Computed values

Task: estimate the r²SCAN result for Ru [Fm-3m].
Answer: V/N 14 A^3/atom
Experiment gives Ru (P63/mmc) a volume of 13.57 Å³/atom (diffraction).

Task: estimate the r²SCAN result for K3Bi3SnO8 [R-3m].
Answer: energy offset between the first and second valence bands 0.16 eV